Task: estimate the DFT-LDA result for T′-lanthanum cuprate (-2.25% biaxial strain in the (100) plane).
Answer: volume 13.5 Å³ per atom
Measurements on unstrained La2CuO4 (Cmce) find a volume of 13.63 Å³/atom (diffraction).

Q: What does r2SCAN+U give for Ni17O24 [P2/m] (temperature: 300)?
A: The share of the heat-carrying phonons' scattering that is by four-phonon collisions at 300 K by the Boltzmann equation in r2SCAN+U is 3.0 % and the free path beyond which half of the heat is carried at 300 K by the Boltzmann equation in r2SCAN+U is 38.6 nm.

Q: What does r2SCAN meta-GGA give for C$_5$Si$_3$Ti$_2$ [I-4m2]?
A: The lattice constant a is 3.157 Å, the lattice constant c is 22.91 Å, the density is 3.491 g/cm³ and the mean distance to the nearest neighbour is 1.932 Å.

Task: estimate the r2SCAN+SOC result for ordered TiSi$_{0.5}$Ge$_{0.5}$ [P2/m].
Answer: formation energy -0.50 eV per atom

Q: What does r2SCAN meta-GGA give for Ca$_4$N$_4$Ti [P-1] (at 600 K)?
A: The median free path (heat carriers) is 10 nm, the median speed (heat carriers) is 3.8 km/s and the median lifetime (heat carriers) is 2.7 ps.

Task: estimate the r2SCAN meta-GGA result for CaN$_6$Np$_2$Sr$_3$ [C2/m].
Answer: sizes of spin moments (with spin-orbit coupling, Np) 1.63 μB

Task: estimate the rev-vdW-DF2 result for HfZrSn2S8 [P2/m] (1 + 1 superlattice).
Answer: computed band gap 0.00 eV

Q: What does r2SCAN meta-GGA give for Al$_2$O$_9$P$_2$Rb$_2$ [P-1]?
A: The elastic constant (C44) is 16.3 GPa, the elastic constant (C55) is 18.9 GPa, the elastic constant (C66) is 20.4 GPa, the elastic constant (C14) is 0.1 GPa, the elastic constant (C15) is -0.4 GPa and the elastic constant (C16) is 1.4 GPa.

Task: estimate the HSE06 hybrid DFT result for hole-type charge carriers in PbFCl-type FNdS.
Answer: Seebeck coefficient at 300 K (doping 1e+18 per cm³) 574 μV/K, Seebeck coefficient at 300 K (doping 1e+19 per cm³) 377 μV/K, Seebeck coefficient at 300 K (doping 1e+20 per cm³) 186 μV/K and Seebeck coefficient at 300 K (doping 1e+21 per cm³) 47 μV/K

Task: estimate the r2SCAN+rVV10 result for Heusler ScPd2In [Fm-3m].
Answer: magnetic moment 0.00 μB per atom

Task: estimate the r2SCAN meta-GGA result for SrGe [Cmcm].
Answer: elastic constant (C44) 27.5 GPa, elastic constant (C55) 36.0 GPa and elastic constant (C66) 31.0 GPa

Task: estimate the r2SCAN meta-GGA result for AlCo$_2$Y$_5$ [I4/mcm].
Answer: magnetic moment 0.00 μB per atom

Q: What does r2SCAN meta-GGA give for AgCrSnSe2S2 [Imm2] (at 300 K)?
A: The cubic forces at classical thermal displacements percent of harmonic is 18, the four phonon percent of heat carrying phonons scattering is 12 and the tunnelling percent of conductivity is 5.

Q: What does GGA-PBEsol give for the point defect Mo$_{Ni}$ in barium nickelate [P6$_3$mc] (1 in 6)?
A: The net spin moment of the cell is 2 μB and the largest spin moment on one atom is 1.331 μB.

Q: What does r2SCAN+DMFT at 600 K with a fixed double counting give for ordered W$_{0.875}$Mo$_{0.125}$ [Im-3m]?
A: The magnetic ions' share of the states at the poorer edge of the gap by DMFT, taken as 0 if there is no gap or a wide band sets it is 0.00 %.

Q: What does MS1 give for the (1 1 0) surface plane of AuLa$_2$OP$_2$ [C2/m] (4.0 Å film)?
A: The surface ionization energy is 4.18 eV.